First-principles data

- Sn2NiBa3O9 (space group P-3m1): r²SCAN+U plasma frequency ω_p 1.50 eV, v_F,rms 1.82 ×10⁵ m/s, interconnect figure of merit ρλ 45.1 ×10⁻¹⁶ Ω m², smallest principal plasma frequency 1.46 eV, largest principal plasma frequency 1.59 eV, resistivity scaling figure of merit ρλ for the best axis 40.0 ×10⁻¹⁶ Ω m²
- AgAlS2 (space group P3m1): HSE03 atomic volume 18.4 Å³/atom [experimental value: volume = 18.14 Å³/atom (diffraction)]
- Ti3Ca2O8 (space group C2/m): DFT (r2SCAN) ion-clamped dielectric constant 4.45, ionic contribution to the dielectric constant 40.4, optical index n 2.11, Δn 0.324, sub-gap reflectivity R 0.127, α_el 20.4 Å³ per formula unit
- TlGeVCl6 (space group P312), neutral H at an interstitial site (H(i)), 27-atom cell, μ_i = μ_i(pure element): hybrid DFT (HSE06) (remark: doubtful: it includes the strain energy of another functional's geometry) formation energy E_f 0.99 eV
- GaCuSeS (11-1) (space group Cc), outermost layer Se, subsurface Ga, Se and Ga, from the bulk band edges: hybrid DFT (HSE06) surface electron affinity 3.95 eV
- Ba2SrFe3O9 (space group P-3m1): TM net magnetic moment μ 0.72 Bohr magnetons per atom
- USr3N4 (space group Fmm2): DFT (r2SCAN) bulk modulus 87 GPa
- V5Nb (space group Cmmm), -1.5% (001) biaxial strain, out-of-plane dimension fixed: PET-OMAD-S (machine-learned potential) E_strained − E_unstrained 6.973 meV atom⁻¹, ⟨σ_∥⟩ (tension positive) -5.572 GPa
- Ni3CoB2 (space group Fmm2), double counting: fixed, bands: r2scan, kelvin: 600: r²SCAN+DMFT at 600 K with a fixed double counting, paramagnetic energy gap from paramagnetic DMFT 0.0 eV
- melt-quenched amorphous Si0.228C0.709N0.063:H (21 at.% H, mass density 2.207 g cm⁻³): r²SCAN+rVV10 (remark: a learned potential made the glass) Young's modulus of elasticity 169.247 GPa, average CN 3.460, average bond length 1.678 Å, formation energy per atom 0.164 eV per atom, hydrostatic pressure P 0.098 GPa
- padmaite (PdBiSe): PBEsol+SOC plasma frequency 3.0 eV, root mean square electron velocity on the Fermi surface 0.39 ×10⁶ m/s, density of states at the Fermi level for both spins 0.48 per eV per atom, electron–phonon mass-enhancement parameter λ 0.40, λ_tr 0.39, phonon energy at which the cumulative transport electron-phonon coupling reaches half its total 12 meV
- B11 AuTi: PBEsol+SOC electron–phonon mass-enhancement parameter λ 0.24, Σλ_ν/λ for the three lowest phonon branches (ν = 1–3) 38 %, T_c 0.00 K, superconducting critical temperature T_c (anisotropic calculation) 0.00 K, renormalized Sommerfeld coefficient γ_0(1 + λ_ep) 3.1 mJ/(K² mol of formula units), density of states at the Fermi level for both spins 0.52 per eV per atom
- Ia-3 Tm2O3(110) on Fd-3m Si(110): r²SCAN+rVV10 W_sep 2.08 J m⁻², minimum distance across the interface d_min 1.71 Å, interfacial dipole energy -3.23 eV
- ZnGa2GeN4 (space group I-42m), Ge vacancy, in equilibrium with the phases into which the crystal would decompose: r²SCAN with HSE06 band edges (remark: further charges may be stable) defect formation energy of the +4 charge state for E_F at the valence band edge 3.74 eV, defect formation energy of the +3 charge state for E_F at the valence band edge 4.19 eV, defect formation energy of the +2 charge state for E_F at the valence band edge 4.81 eV, defect formation energy of the +1 charge state for E_F at the valence band edge 5.93 eV, defect formation energy of the 0 charge state for E_F at the valence band edge 7.62 eV, defect formation energy of the -1 charge state for E_F at the valence band edge 9.65 eV
- barium sulphate (BaSO4) (space group Pnma): OFR2 (remark: doubtful: it includes the strain energy of another functional's geometry) heat of formation -2.28 eV per atom [experimental value: formation enthalpy = -1465 kJ/mol (298.15 K)]
- AuKC2 (space group P42/mmc): PET-OMat-S (machine-learned potential) lowest zone-center optical phonon frequency (negative if imaginary) 25.13 cm^-1
- CuTaPS5 (space group P-1): r²SCAN+rVV10 stiffness coefficient c44 8.4 GPa, stiffness coefficient c55 24.3 GPa, stiffness coefficient c66 6.9 GPa, stiffness coefficient c14 1.5 GPa, stiffness coefficient c15 0.2 GPa, stiffness coefficient c16 0.1 GPa
- SrZr5O11 (space group Cmcm): r²SCAN, harmonic highest frequency in the r²SCAN phonon dispersion 846 cm^-1, wavenumber of the lowest-lying phonon that doubles the primitive unit cell at the r2SCAN level (negative for an unstable mode) 27.8 cm^-1, first phonon band gap edge ratio from r2SCAN (upper/lower, 1 when there is no gap) 1
- Tl2AuFr (space group Cmcm): DFT (r2SCAN) atomic volume 35.6 Å³/atom
- diselenium pentoxide (Se2O5) (space group P21/c): the Bethe-Salpeter equation (on r²SCAN's bands) lowest singlet exciton binding energy from the Bethe–Salpeter equation 1.188 eV, exciton singlet–triplet splitting 537.8 meV, oscillator strength of the first bright exciton along its strongest polarization direction 2.3 per nm³, total oscillator strength of the first bright excitonic transition 0.77 per nm³, energy difference ΔE between the first non-dark singlet state and the lowest singlet state 0.000 meV, energy offset ΔE of the lowest optically bright exciton from the lowest singlet state 0.000 meV
- Au4Ag2Sr3 (space group C2/m): DFT (r2SCAN) shear modulus 18.4 GPa, Young's modulus of elasticity 49.4 GPa, Poisson's ratio 0.34, calculated density 9.19 g cm⁻³
- trithallium lead pentabromide (Tl3PbBr5) (space group P212121): r²SCAN+rVV10 and r²SCAN maximum longitudinal piezoelectric coefficient e_33* 0.03 C m⁻², effective d_33 along the optimum direction 1.3 pC/N, maximum shear piezoelectric coefficient d 7.6 pC/N, abs(d_h) 0.0 pC/N, maximum longitudinal piezoelectric voltage coefficient 6.3 mV m/N, highest thickness coupling coefficient k_t² 0.0 %
- GaPd2Pt (space group P4/mmm): r²SCAN-L atomic volume 15.1 Å³/atom
- (NH4)2SO4 (space group Pna21): r²SCAN+SOC valence-band spin splitting 0.00 meV, SOC-induced conduction-band spin splitting 0.00 meV
- ZnCu2SiSe2S2 (space group P1): DFT (r2SCAN) shear modulus 35 GPa, Young's modulus of elasticity 91 GPa
- Sr2MnP3O11 (space group P21/c): r²SCAN+U mean Mn spin magnetic moment including the spin polarization it induces 4 μB
- HgCd3Se2Te2 (space group P3m1): rev-vdW-DF2 lowest zone-center optical phonon frequency (negative if imaginary) 14.18 cm^-1
- Ti5Pt (space group Cmmm): DFT (r2SCAN) heat of formation -0.38 eV per atom
- Zr4RhC2 (space group Cmcm): DFT (r2SCAN) average Bader volume of Zr 14.1 Å3, average Bader volume of Rh 26.4 Å3, average Bader volume of C 15.3 Å3
- SrxCa1−xTa2O6 (x = 0.333) (space group Pnma), random alloy: DFT (r2SCAN) heat of formation -3.29 eV per atom
- AcSF (space group P4/nmm), Ac self-interstitial (Ac(i)), at the defect's most favorable μ limit: r²SCAN with HSE06 band edges (remark: further charges may be stable) defect formation energy of the +3 charge state for E_F at the valence band edge -1.74 eV, defect formation energy of the +2 charge state for E_F at the valence band edge 0.85 eV
- tricalcium tellurate (Ca3TeO6) (space group R-3): DFT (r2SCAN) rms vibrational amplitude of calcium along a single axis at T = 0 K 0.049 Å, rms vibrational amplitude of tellurium along a single axis at T = 0 K 0.028 Å, rms vibrational amplitude of oxygen along a single axis at T = 0 K 0.060 Å